Computed values

cubic cesium trichlorostannate (Pm-3m) | HSE06 | V/N: 35.1 Å³/atom; vs lab value: volume = 33.35 Å³/atom (diffraction)